| crystal | space group | system | theory | remark | volume [Å3/atom] | experimental value |
|---|---|---|---|---|---|---|
| Rb3Ho2SbTe6 | C2/m | - | r²SCAN+rVV10 | - | 36.6 | - |
| C14H12N2O2 | #7 | - | r²SCAN+rVV10 | - | 9.3 | - |
| Rb4KF5 | #87 | - | PBEsol | - | 21.4 | - |
| Sc3CoAu2 | #123 | - | r²SCAN | - | 18.2 | - |
| Y2Ni16Zn | #160 | - | r²SCAN | - | 12.3 | - |
| BaTb2NiO5 | #71 | - | r²SCAN+U | - | 13.8 | volume 13.90 Å³/atom (diffraction) |
| CrRh2Sn | I4/mmm | -2% uniaxial strain along [110] | r²SCAN | - | 15.0 | - |
| CsK2BiI6 | R3 | - | r²SCAN+rVV10 | - | 49.5 | - |
| Rh3Ni | #187 | - | PET-OMat-S (machine-learned potential) | not the ground state | 13.4 | - |
| Ti2VNi2Al5 | P4/mbm | - | r²SCAN | - | 14.4 | - |
| Pb0.933Zn0.067Te | Fm-3m | random alloy | r²SCAN+rVV10 | The cell didn't keep the structure that is given, since its atoms moved up to 1.3 Å from their sites, so its values are those of a distorted form | 34.1 | - |
| Ta3Nb | #225 | - | r²SCAN | - | 18.1 | - |
| Ca2Rh3As | #166 | +1% biaxial strain parallel to (0001) | HSE06 | - | 17.6 | - |
| Nb2TaMo6 | #12 | - | SevenNet-l3i5 (machine-learned potential) | - | 16.6 | - |
| vacancy-ordered double perovskite Cs2HfBr6 | - | I4/m symmetry prior to optimization | PBEsol | - | 34.8 | - |
| InTaO4 | Cmmm | +4.5% biaxial strain in the (001) plane | r²SCAN | - | 13.3 | unstrained InTaO4 (P2/c): volume 11.98 Å³/atom (diffraction) |